Simulation summary

Calculations on VAuSe2 in R-3m (under 15 GPa) with r²SCAN yield an average volume per atom of 17.0 Å^3/atom. With r²SCAN, we obtain for Sc8Ca2N9 in R-3m an average volume per atom of 12.9 Å^3/atom. With HSEsol, we obtain for Ta3Mo in P4/mmm an average volume per atom of 16.9 Å^3/atom. Calculations on RaCo2CmO5 in P4/mmm with r²SCAN+U yield an average volume per atom of 13.3 Å^3/atom. With r²SCAN, we obtain for Ga6P2As3Sb in P-4m2 (under biaxial strain of +1% in the (001) plane) an average volume per atom of 23.1 Å^3/atom. When Mg0.5Cd0.5Ag (Fm-3m) is measured, the volume is 18.29 Å³/atom (diffraction). Calculations on ordered Mg0.5Cd0.5Ag in Fm-3m with vdW-DF-cx yield an average volume per atom of 18.2 Å^3/atom. With MACE-MPA-0 (machine-learned potential), we obtain for SnZr2B in R-3m an average volume per atom of 19.2 Å^3/atom. Calculations on PtCs5Sb2 in R-3m with r²SCAN+rVV10 yield an average volume per atom of 42.7 Å^3/atom. With r²SCAN, we obtain for Sr2Te3O8 in C2/c an average volume per atom of 21.7 Å^3/atom. With PET-OMat-S (machine-learned potential), we obtain for GaZnAgSr in R3m an average volume per atom of 24.5 Å^3/atom. When V3Se4 (C2/m) is measured, the volume is 18.24 Å³/atom (diffraction). With r²SCAN, we obtain for V3Se4 in P63/m an average volume per atom of 21.4 Å^3/atom. Calculations on Nb2TcOs in Fm-3m with r²SCAN yield an average volume per atom of 16.0 Å^3/atom. Calculations on GaAu3Pd6 in P2_1/m with r²SCAN yield an average volume per atom of 15.6 Å^3/atom. With HSE, we obtain for Gd2W3O12 in P213 an average volume per atom of 23.3 Å^3/atom. With r²SCAN, we obtain for AuLaSi3 in P2/m an average volume per atom of 20.1 Å^3/atom. With HSE, we obtain for CsRbMg2Sb2 in P4mm an average volume per atom of 35.7 Å^3/atom.